Simulation summary

compound; space group; method; remark; enthalpy of formation [eV per atom]; measured
Zr2InN; R-3m; RPA@r²SCAN; -; -1.13; -
CuTiPS5; P-1; r2SCAN; -; -0.79; -
WSe2; Pnma; r2SCAN; -; -0.52; WSe2 (P63/mmc): formation enthalpy = -190 kJ/mol (at 298 K)
LaY5Cu4; P4/m; r2SCAN; -; -0.12; -
orthorhombic La2CoO4; Cmce; r2SCAN; -; -2.94; -
PtIn5; I4/mcm; rev-vdW-DF2; doubtful: it includes the strain energy of another functional's geometry; -0.16; -
AgCrO4; C2/m; r²SCAN+rVV10; -; -1.22; -
La3Pt4Ge2; C2/m; r2SCAN; -; -1.17; -
Rb3Tl2S4; C2/c; r²SCAN+rVV10; -; -0.86; -
matlockite-type SrClF; P4/nmm; HSE06; -; -3.41; -
PtCu3; Pm-3m; r2SCAN; doubtful: it includes the strain energy of another functional's geometry; -0.16; formation enthalpy = -43.19 kJ/mol (powder, direct synthesis calorimetry)
Ca3AlN; Pm-3m; r2SCAN; -; -0.59; -
pyrite-type PbO2; Pa-3; LDA; -; -1.06; PbO2 (tetragonal, P42/mnm): formation enthalpy = -277.4 kJ/mol, or -0.9584 eV/atom (298 K)
NaBiCu2O4; P4/nmm; r2SCAN; -; -1.09; -
Cd3Mg3S5Te; P3m1; WC; doubtful: it includes the strain energy of another functional's geometry; -0.95; -
In2AlGa3P4Sb2; Cm; HSE06; -; -0.29; -
RbPt5Ge2; Immm; r2SCAN; -; -0.36; -
Sr4Zn2As2BiSb; Cm; PBEsol; -; -0.86; -
ordered Mg0.5Hg0.5Te; I-42d; PBEsol+D3(BJ); -; -0.38; -
KVO2(SeO4)·H2O; P21/c; r2SCAN; -; -1.54; -
C8H4Cr2Te8P2; Cmce; mBEEF; doubtful: it includes the strain energy of another functional's geometry; 0.50; -
YRhIrB2; I-4m2; r2SCAN; -; -0.77; -
SrIr3In2; P6/mmm; r2SCAN; -; -0.25; -
wurtzite AlAs; P63mc; HSE06; -; -0.61; AlAs (F-43m): formation enthalpy = -120 kJ/mol